trirutile-type NiTa₂O₆
functional: optB86b-vdW
calculated least direct gap: 1.39 eV

orthorhombic V₂Rh₃Ir₃ [Pmmm]
functional: r2SCAN
mean Bader charge (V): 1.36 e
mean Bader charge (Rh): -0.30 e
mean Bader charge (Ir): -0.60 e

Sc4AsSeS2 [P2/m]
functional: r2SCAN
remark: metallic, and in good metals electrons carry most of the heat
bulk over shear modulus: 1.62
longitudinal sound speed: 6.35 km/s
transverse sound speed: 3.70 km/s
mean sound speed: 4.10 km/s
Debye temperature: 457 K
minimum lattice thermal conductivity: 1.1 W/(m K)

rhombohedral NaErS₂ [R-3m], holes
functional: HSE06
Seebeck coefficient at 300 K (doping 1e+18 per cm³): 572 μV/K
Seebeck coefficient at 300 K (doping 1e+19 per cm³): 375 μV/K
Seebeck coefficient at 300 K (doping 1e+20 per cm³): 194 μV/K
Seebeck coefficient at 300 K (doping 1e+21 per cm³): 84 μV/K

orthorhombic MgSe₂ [Pnnm]
functional: HSE06
calculated band gap: 2.08 eV

V6C5 [P-1], no spin
functional: r2SCAN
volume: 9.6 Å³/atom
experimental value: V6C5 (P3112): volume = 9.79 Å³/atom (diffraction)

In4AsPSb2 [I-4]
functional: rSCAN
remark: doubtful: it includes the strain energy of another functional's geometry
formation energy: -0.29 eV/atom

La2Pd3AgSi4 [P-4m2]
functional: r2SCAN
absorption of a small sphere in water (400 to 700 nm): 22 μm²/μm³
absorption of a small sphere in water (700 to 1350 nm): 7.3 μm²/μm³

triclinic Ti₂Ta₄Nb₅ [P-1]
functional: r2SCAN
absorption of a small sphere in water (400 to 700 nm): 16 μm²/μm³
absorption of a small sphere in water (700 to 1350 nm): 3.6 μm²/μm³

tetragonal Ca₂RhGa₇ [P-4m2]
functional: r2SCAN
mean interband ε2 from 800 to 2500 nm: 29

amorphous Zr50N35Ta10B5
functional: r2SCAN
remark: a learned potential made the glass; some cells are partly ordered
density: 7.50 g/cm³

K2AgI3 [Pnma]
functional: r2SCAN+rVV10
shear modulus: 7.1 GPa
Young's modulus: 18.7 GPa
Poisson ratio: 0.31
density: 4.14 g/cm³
hydrostatic bulk modulus: 16.1 GPa
universal anisotropy index: 0.35

(10-11) hexagonal AgF surface [P6₃/mmc], terminated by half a layer of F over Ag
functional: r2SCAN
outer atoms move out from slab middle (F): -0.39 Å

tetragonal Cu₄ZrS₄ [I-42m]
functional: r2SCAN
distance to the next valence band: 0.00 eV

(1 1 1) triclinic Zr₁₅WO₉N₁₆ surface [P1]
functional: r2SCAN
remark: may be polar
surface energy: 1.40 J/m2

triclinic Ge₂B₂O₅ [P1]
functional: r2SCAN
electron mass (at 19° from [1−1−1]): 0.93 m_e
electron mass (at 25° from [01−1]): 1.1 m_e
electron mass (at 15° from a): 5.1 m_e